First-principles data

Within r²SCAN, barium uranium oxide (BaUO4) (space group Pbcm, orthorhombic) (absolute temperature 300 K) is found to have a κ_L,a of 2.0 W/(m·K), a lattice contribution to the b-axis thermal conductivity of 3.2 W/(m·K) and a c-axis phonon thermal conductivity k_ph of 3.1 W/(m·K). GeSiSrZn2 (space group I4mm, tetragonal) was studied in r²SCAN, where its g(E_F) equals 0.15 per eV per atom. Within r²SCAN, intermetallic Ba2SrIn2 (space group C2/m, monoclinic) is found to have a 450 nm reflectance of 43 %, a 550 nm reflectance of 47 %, a 633 nm reflectance of 50 % and a 650 nm reflectance of 50 %. Within r²SCAN with HSE06 band edges, Sb replacing Se in bismuth rhodium selenide (BiRhSe) (space group P2_13, cubic) (growth conditions most conducive to defect formation) is found to have an energy of defect formation with the Fermi level at the gap centre of 0.74 eV. yttrium ruthenium gallium carbide (YRu2GaC) (space group Cmcm, orthorhombic) was studied in r²SCAN, where its local magnetic moment on Ru equals 0.10 Bohr magnetons. Within r²SCAN+rVV10 with HSE06 band edges, the H interstitial in Na3Se4Si (space group P2_1/c, monoclinic) is found to have a zero-phonon energy for electron capture at a centre of charge 0 of 1.61 eV, a Franck–Condon relaxation energy on electron trapping by the 0 charge state of 0.79 eV, an average phonon energy ⟨ħω⟩ for electron trapping at a defect of charge 0 of 33 meV, a lower bound on the Huang–Rhys factor S for electron capture in charge state 0 of 24.1, a classical activation energy for non-radiative electron capture by a centre of charge 0 of 0.22 eV and a PL band maximum ħω_max for radiative capture of a CBM electron in charge state 0 of 0.83 eV. AsPdS (space group Pmn2_1, orthorhombic) was studied in r²SCAN, where its real relative permittivity (n² − k²) at 633 nm equals 6.5 and its imaginary relative permittivity (2nk) at 633 nm equals 12. AsBaFe2P (space group I4mm, tetragonal) (ε = +1.5% along [100], all other strain components zero) was studied in PBEsol (remark: without LO-TO splitting), where its highest-frequency Γ mode without LO–TO splitting equals 418 cm⁻¹. iridium palladium boride (IrPd3B2) (space group C2/m, monoclinic) was studied in r²SCAN, where its σ_abs/V for a small spherical nanoparticle in water at λ = 400–700 nm equals 17 μm²/μm³ and its σ_abs/V for a small spherical nanoparticle in water at λ = 700–1350 nm equals 5.4 μm²/μm³. Within r²SCAN, CrP2 on ZnO(10-10) is found to have an interfacial energy of 1.48 J/m^2. Within r²SCAN+U, yttrium cobalt manganese oxide (Y2CoMnO6) (space group P2_1/c, monoclinic) is found to have a hull distance of 0.0 meV atom⁻¹ and a calculated density of 5.86 g cm⁻³. amorphous 94Ta2O5-6Ga2O3 (mol%) was studied in r²SCAN+rVV10 (remark: a learned potential made the glass), where its specific heat capacity in the harmonic approximation at 100 K equals 0.131 J g⁻¹ K⁻¹, its specific heat capacity in the harmonic approximation at 150 K equals 0.191 J g⁻¹ K⁻¹, its specific heat capacity in the harmonic approximation at 200 K equals 0.237 J g⁻¹ K⁻¹, its specific heat capacity in the harmonic approximation at 250 K equals 0.271 J g⁻¹ K⁻¹, its specific heat capacity in the harmonic approximation at 300 K equals 0.297 J g⁻¹ K⁻¹ and its specific heat capacity in the harmonic approximation at 400 K equals 0.333 J g⁻¹ K⁻¹. Within revPBE+D3, lithium zinc germanide (Li2ZnGe) (space group F-43m, cubic) is found to have an atomic volume of 13.1 Å³/atom. In experiments on it, the volume is 14.28 Å³/atom (diffraction). Sc2SnSe4 (space group Fd-3m) was studied in r²SCAN+rVV10, where its hull distance equals 103 meV atom⁻¹, its cohesive energy E_c equals 4.69 eV atom⁻¹, its calculated density equals 4.57 g cm⁻³ and its DFT+SOC formation energy equals -1.441 eV atom⁻¹. Within HSE06+BSE, strontium lanthanum tantalum oxide (Sr2LaTaO6) (space group C2/m, monoclinic) (-3% biaxial strain in (001), no Poisson relaxation) (remark: doubtful) is found to have a ground-state direct-exciton binding energy of 0.613 eV and a refractive index at 589 nm including excitonic effects of 2.144. Within r²SCAN+rVV10, a random solid solution of GexZn1−xSe (x = 0.75) (space group Pnma, orthorhombic) is found to have an alloy mixing energy E_mix of 57.4 meV atom⁻¹, an interaction parameter Ω of 0.613 eV per shared site, a calculated density of 5.07 g cm⁻³ and a volume expansion relative to Vegard's rule of 2.1 %.